First-principles data

formula; space group; method; relative volume increase due to zero-point motion [% of volume]; equilibrium volume at 300 K [Å^3/atom]; ρ(300 K) [g/cm3]; B_static [GPa]; B(0 K) [GPa]; B(300 K) [GPa]; experiment
MgMnGe; P4/nmm; r2SCAN; 0.70; 17.84; 4.71; 67; 65; 63; volume 17.21 Å³/atom (diffraction)